Simulation summary

| Crystal | Space group | Case | Method | Result | experimental value |
|---|---|---|---|---|---|
| trigonal F2NSc2 | P-3m1 | - | PBE | net magnetic moment 0.0 μB/atom | - |
| cubic AuGeSc | F-43m | keeping the ScAuSn lattice | LDA | calculated smallest direct gap 0.238 eV | - |
| rock-salt CaO | Fm-3m | at 5 GPa | PBE0 | calculated smallest direct gap 6.882 eV | CaO (NaCl type, Fm-3m) at ambient pressure: smallest direct gap 6.88 eV (single crystal, 2 K, direct gap at X point) |
| orthorhombic CrMnNaO4 | Pnma | - | r2SCAN+U | net magnetic moment 0.0 μB/atom | - |
| cubic BePdSi | F-43m | wavelength: 532, thickness: 10 | PBEsol | contrast of the reflectance between polarisations at 532 nm 0 points | - |
| NaCl-type hafnium monocarbide | - | uniaxial strain ε = -1.5% along [001] | PBEsol | density 13.07 g/cm³; mean distance to the nearest neighbour 2.269 Å; shortest distance from C to its first shell of neighbours 2.269 Å; longest distance from C to its first shell of neighbours 2.309 Å; mean transverse strain 0.253 % | unstrained HfC (cubic, Fm-3m): density 12.7 g/cm³ |
| cubic AgCd | Pm-3m | - | LAK | density of states within about 0.2 eV of the Fermi level 0.266 states/eV per atom; mean Fermi velocity 14.69 10⁵ m/s; shear modulus (Hill average) 16.50 GPa; Young's modulus (Hill average) 45.37 GPa; elastic constant C11 64.73 GPa; elastic constant C12 58.08 GPa | - |
| ZrI2Cl | Pmmn | gap: HSE06, wavelength: 589, thickness: 500 | r2SCAN+rVV10 with independent particles and HSE06's gap | electronic permittivity by independent particles 7.66 | - |
| AlGa2 | Fm-3m | - | MACE-MPA-0 (machine-learned potential) | elastic constant C11 44.26 GPa; elastic constant C12 41.87 GPa; elastic constant C44 -0.55 GPa | - |
| monoclinic BrCl3MgMn | Cc | - | r2SCAN+U+rVV10 | density 3.22 g/cm³; energy above competing phases 40 meV/atom | - |
| orthorhombic F8MgSc2 | Amm2 | - | r2SCAN | density 2.63 g/cm³; energy above competing phases 63 meV/atom; cohesive energy 5.61 eV/atom | - |
| hexagonal Mo2N3Ta | P63/mmc | - | PBE+SOC | density of states within about 0.4 eV of the Fermi level 0.428 states/eV per atom; energy relative to the P-6m2 order 0.453 meV/atom | - |
| monoclinic FeLiO5P | C2/m | transition: Néel | r2SCAN+U fit to orders | mean-field Néel temperature by the fit to orders 212 K; Curie-Weiss temperature by the fit to orders -212 K; magnon bandwidth by the fit to orders 21 meV; magnon speed by the fit to orders 8.7 km/s | - |
| Na2SnS3 | C2/c | - | r2SCAN | electronic permittivity 5.28; lowest optical vibration at Γ 49 cm⁻¹; highest vibration at Γ, with the longitudinal shift 332 cm⁻¹ | - |
| cubic BiLiSe2 | Fd-3m | - | r2SCAN+rVV10 | lowest optical vibration 39 cm⁻¹; highest vibration at Γ, with the longitudinal shift 265 cm⁻¹ | - |
| triclinic As2P12Se6 | P1 | - | r2SCAN+D4 | density 3.22 g/cm³; energy above competing phases 34 meV/atom | - |
| rhombohedral CdLi4P2 | R-3m | - | r2SCAN+rVV10 | calculated band gap 0.8 eV | - |
| TbBi2O4I | P4/mmm | - | PBE | volume 19 Å³/atom | volume 18.33 Å³/atom (diffraction) |
| tetragonal EuRbS4 | P4/nbm | - | r2SCAN+rVV10 | density 4.05 g/cm³; energy above competing phases 12 meV/atom; cohesive energy 3.88 eV/atom; states at Fermi level 0.70 per eV per atom | - |
| trigonal BrFe2Y | P-3m1 | transition: Curie | LDA linear response, mean field | mean-field Curie temperature by linear response 914 K | - |
| 3R-copper scandium oxide | - | - | PBEsol | elastic constant C33 396.6 GPa; elastic constant C44 19.47 GPa; Poisson's ratio (Hill average) 0.357; longitudinal speed of sound in a polycrystal 6.752 km/s; transverse speed of sound in a polycrystal 3.180 km/s; elastic Debye temperature 458.8 K | - |
| monoclinic BrCl3Cs2Ge | Cm | - | r2SCAN+rVV10 | largest Brillouin figure n⁷p²/ρv 4419.4 10⁻⁹ m² s/kg; change of the mean refractive index with pressure 91.28 10⁻³ per GPa; largest stress-optic coefficient 82.37 per TPa; largest acousto-optic figure of merit for longitudinal sound 343.5 10⁻¹⁵ s³/kg | - |
| AgNiSn2 | P-3m1 | - | MACE-MPA-0 (machine-learned potential) | elastic constant C44 35.20 GPa; Poisson's ratio (Hill average) 0.310; longitudinal speed of sound in a polycrystal 3.621 km/s; transverse speed of sound in a polycrystal 1.900 km/s; elastic Debye temperature 230.7 K | - |
| HfZrC2 | P4/nmm | - | PBEsol | phonon-limited resistivity at 300 K 16 μΩ cm | - |
| tetragonal Ba2O4Rh | I4/mmm | wavelength: 633, thickness: 200 | PBEsol, for the best-conducting or the mean polarisation | energy of the lowest plasmon for the best-conducting or the mean polarisation 1.24 eV | - |
| orthorhombic caustic soda | Pbcm | - | PBE0@PBE | calculated band gap 6.0 eV | - |
| CuAu-ordered Al0.5Ga0.5As | P-4m2 | - | PET-OMAD-S (machine-learned potential) | bulk modulus 65 GPa | - |
| GaSb with Zn impurities at 10^20.1 cm⁻³, grown at 500 °C under conditions corresponding to 0.7 on a scale from anion-poor (0) to anion-rich (1) | - | - | HSE (33% exact exchange) defect energies in mass action | log10 of the holes per cm³ 20.10; log10 of the solubility per cm³ 20.38; supersaturation -0.157 eV | - |
| tetragonal ordered PtIn1.5Al0.5 | I-42d | - | PBEsol | net magnetic moment 0.0 μB/atom | - |
| trigonal germanium | P-3m1 | - | r2SCAN | volume 23 Å³/atom | Ge (Fd-3m): volume 22.64 Å³/atom (298 K, diffraction) |
| Pb2SSe | P3m1 | - | PBEsol | hole mass (harmonic mean over directions) 0.259 m_e; elastic constant C11 55.26 GPa; elastic constant C12 57.32 GPa; elastic constant C13 10.20 GPa; elastic constant C33 72.64 GPa | - |
| Ba2P2TeO9 | P-1 | - | HSE06 | calculated band gap 5.2 eV | - |